Values from experiment

formula, source, cell volume V [Å³]
"Re3As7 (Im-3m, 40 atoms per cell, diffraction)", lab-measured, 661.7
"NpSn3 (AuCu3 type, Pm-3m, Z = 1)", lab-measured, 99.06
"Hf2Cu (I4/mmm, 6 atoms per cell, X-ray powder diffraction)", lab-measured, 111.8
"TlCl (Pm-3m, Z = 1)", lab-measured, 56.62
"AgCl (Fm-3m, 8 atoms per cell)", lab-measured, 171
"HoCdCu4 (F-43m, Z = 4, diffraction)", lab-measured, 378.1
"Al2SnCl6O (P21/c, 40 atoms per cell, diffraction)", lab-measured, 1089
"Sr2AlPd2 (Fdd2, Z = 8, 293 K, diffraction)", lab-measured, 980.8
"ZnGa2S4 (alloy, I-42m, 14 atoms per cell, powder X-ray diffraction)", lab-measured, 290.2
"LaFePO (ZrCuSiAs-type tetragonal, P4/nmm, 8 atoms per cell, single crystal, single-crystal X-ray diffraction)", lab-measured, 133.6
"CoNb2O6 (orthorhombic columbite, Pbcn, 36 atoms per cell, 2.5 K, Pbcn setting, diffraction)", lab-measured, 406
"GdZn5 (P6/mmm, Z = 1, diffraction)", lab-measured, 105.8